Computed values

Compound	Symmetry	Case	Theory	Remark	Result	measured
monoclinic HfSe2	No. 14	(100) in-plane biaxial strain of -1%	DFT (r2SCAN)	doubtful	static dielectric constant κ 21.8	unstrained HfSe2 (P-3m1): static permittivity = 38.2 (in the basal plane, infrared reflectivity)
monoclinic Mn3CoMg2O6	No. 12	-	r2SCAN+U	-	magnetization M 0.00 μB/atom	-
B1 CaTe	-	(111) in-plane biaxial strain of -1%	DFT-PBEsol	-	a 6.268 Å; theoretical density 4.524 g/cm³; mean nearest-neighbour distance 3.134 Å; d_min(Te–first shell) 3.134 Å; maximum first-shell Te–neighbour separation r_max 3.134 Å; strain perpendicular to the (111) plane 0.858 %	unstrained CaTe (B1, Fm-3m): density = 4.33 g/cm³; unstrained CaTe (rock-salt, Fm-3m): a = 6.34 Å (298 K)
rhombohedral NbZrC2	No. 166	-	DFT (r2SCAN)	-	theoretical E_g 0.00 eV	-
rhombohedral Al2MgAs2	No. 166	-	hybrid DFT (HSE06)	-	heat of formation -0.46 eV atom⁻¹	-
rhombohedral NiBaF6	No. 166	-	r2SCAN+U	-	volume 13.5 Å³ per atom	-
tetragonal LiBSiO4	No. 82	+1.6% biaxial strain in (001), no Poisson relaxation	DFT-PBEsol	-	theoretical E_g 6.28 eV	-
trigonal Al2AsSb	No. 156	-	PET-OMat-S (machine-learned potential)	-	elastic modulus C44 27.20 GPa; Voigt-Reuss-Hill Poisson ratio ν_VRH 0.263; Vickers hardness H_V from an empirical formula 4.834 GPa; isotropic aggregate V_P 5.060 km s⁻¹; transverse sound velocity v_t of the polycrystalline aggregate 2.871 km s⁻¹; Debye temperature from elastic wave velocities 317.6 K	-
L10 AuCu	P4/mmm	-	EAM (force field)	-	lowest zone-center optical phonon frequency (negative if imaginary) 138.5 cm^-1	-
GdZn2In	Pmma	-	DFT (r2SCAN)	-	magnetization M 0.00 μB/atom	-
CuBr	P63mc	-	PET-OMAD-S (machine-learned potential)	-	G_VRH 9.80 GPa; aggregate Young's modulus Y (VRH) 27.70 GPa; elastic modulus C11 66.23 GPa; elastic modulus C12 48.98 GPa; elastic modulus C13 42.86 GPa; elastic modulus C33 81.50 GPa	-
monoclinic W4SeTe7	No. 8	substitutional As impurity at the Te site (site 6 of 7), 1 of 14 replaced	r2SCAN+rVV10	doubtful: the moment doesn't fit the electron count, so bands are partly filled on this k-mesh	theoretical maximum gap around the Fermi energy 0.466 eV; theoretical ε(lowest unoccupied) − ε(highest occupied) 0.000 eV	-
orthorhombic SnInO3Br	No. 47	-	MACE-MPA-0 (machine-learned potential)	-	volume 16.6 Å³ per atom	-
tetragonal AgTi2	No. 139	(001) in-plane biaxial strain of -1.5%	PET-OMAD-S (machine-learned potential)	-	volume 16.4 Å³ per atom	-
Heusler Pd2LiSi	-	-	DFT-PBEsol	doubtful; without LO-TO splitting	top zone-centre optical mode 447 cm^-1	-
tetragonal ZnPbS2	No. 115	cell parameters taken from CdZnS2	DFT-PBEsol	doubtful: the gap is so narrow that the bands may be crossed or inverted	theoretical E_g 0.02 eV	-
tetragonal TaMn2O6	No. 136	-	DFT (r2SCAN)	-	heat of formation -2.44 eV atom⁻¹	-
rhombohedral GaScN2	No. 166	-	SevenNet-l3i5 (machine-learned potential)	-	volume 10.7 Å³ per atom	-
tetragonal SnV5B2	No. 140	-	DFT-PBE	-	magnetization M 0.00 μB/atom	-
rock-salt CsF	No. 225	at p = 2 GPa	HSE06@PBE	-	theoretical E_g 7.57 eV	CsF (Fm-3m) at ambient pressure: band gap = 9.9 eV
B3 BeS	-	at p = 3 GPa	PET-OMAD-S (machine-learned potential)	-	volume 13.7 Å³ per atom	-
orthorhombic NbAuK2O4	No. 38	-	DFT (r2SCAN)	-	magnetization M 0.00 μB/atom	-
zinc-blende CdS	No. 216	(111) in-plane biaxial strain of -1%	MACE-MPA-0 (machine-learned potential)	-	volume 26.0 Å³ per atom	unstrained CdS (F-43m): volume = 24.81 Å³/atom (diffraction)
tetragonal RhMn2	No. 139	-	DFT (r2SCAN)	-	volume 14.2 Å³ per atom	-
rhombohedral NbTaLi2O6	No. 146	neutral vacant O site (site 2 of 2), 40-atom cell, chemical potentials of the pure elements	SevenNet-l3i5 (machine-learned potential)	-	E_form 5.26 eV	-
BaMg2Ge2	I4/mmm	-	DFT-PBEsol	-	phonon-limited electrical resistivity at 300 K in the lowest-resistivity direction 49.77 micro-ohm cm; ratio of the resistivity along the least conductive direction to that along the most conductive 1.23; phonon-limited electrical resistivity at 77 K from the Ziman formula 10.47 micro-ohm cm; phonon-limited TCR at 300 K 0.35 % per K; electron mean free time in the Drude model at 300 K 13.1 fs; plasma frequency (PBEsol) 2.56 eV	-
cubic RuTe2	-	-	r2SCAN+rVV10	-	modulus of rigidity 88 GPa; Young's modulus 213 GPa	-
Fe2Ga2S5	P-3m1	-	r2SCAN+rVV10	-	theoretical density 4.02 g/cm³; formation energy with respect to competing phases 42 meV/atom; cohesive energy of the solid 4.13 eV atom⁻¹	-
orthorhombic GeNF	No. 45	-	r2SCAN+rVV10	-	theoretical density 4.20 g/cm³; formation energy with respect to competing phases 34 meV/atom; cohesive energy of the solid 4.45 eV atom⁻¹	-
cubic MnCs2F6	No. 225	-	r2SCAN+rVV10	the magnetic order is undecided	largest site-resolved magnetic moment 2.43 Bohr magnetons; saturation magnetization 0.20 T; energy of the lowest non-ferromagnetic order relative to the ferromagnetic state 0.0 meV per magnetic atom	-
BaAgAs	P63/mmc	-	PET-OMAD-S (machine-learned potential)	without LO-TO splitting	top zone-centre optical mode 167 cm^-1	-
orthorhombic TiPbB2O6	No. 31	-	DFT-PBE	-	heat of formation -2.33 eV atom⁻¹	-